DFT results

monoclinic Cs$_3$VCO$_8$ (No. 8) by GGA-PBE => volume per atom 20 Å3/atom; vs experiment: volume = 18.91 Å³/atom (296 K, diffraction)
cubic Mn$_2$CuH$_4$ (No. 227) by r²SCAN => net spin moment 0.8 μB per atom
rock-salt SrS (Fm-3m) by GGA-PBEsol => volume per atom 27 Å3/atom; vs experiment: volume = 27.27 Å³/atom (diffraction)
rhombohedral NaInS$_2$ (No. 166) by r2SCAN+rVV10 => volume per atom 21 Å3/atom; vs experiment: volume = 20.76 Å³/atom (diffraction)
Ti$_2$AlN MAX phase, under biaxial strain of -0.5% in the (0001) plane by LDA => DOS near E$_F$ (about ±0.2 eV) 0.461 states/eV per atom
trigonal Ge$_2$O (No. 164) by GGA-PBE => theoretical VBM–CBM gap 0.0 eV
Lu2AgAuTe4 (P21) by HSE06 => theoretical VBM–CBM gap 1.6 eV
rhombohedral CaEuNH (No. 166) by BEEF-vdW => theoretical density 5.01 g/cm^3
cubic Mn$_{12}$Zn$_3$InC$_4$ (No. 229) by GGA-PBE => theoretical density 7.20 g/cm^3, decomposition energy (negative if stable) 63 meV atom⁻¹, E$_{coh}$ 4.20 eV per atom, electronic density of states at the Fermi level N(E$_F$) 0.63 per eV per atom
cubic NaMo$_2$F$_7$ (No. 225) by HSE06 => highest magnetic moment on any atom 1.70 μB, magnetization 0.00 T, energy advantage of parallel spin alignment over the best alternative arrangement -140 meV per magnetic atom
monoclinic Cd(VO)$_2$(PO$_4$)$_2$ (No. 14) by r2SCAN+U => volume per atom 12 Å3/atom; vs experiment: volume = 11.81 Å³/atom (diffraction)
tetragonal BaBe$_4$Si$_3$(103) slab (No. 123) by r²SCAN (remark: perhaps lowered by a distortion) => surface energy σ 0.6 J m-2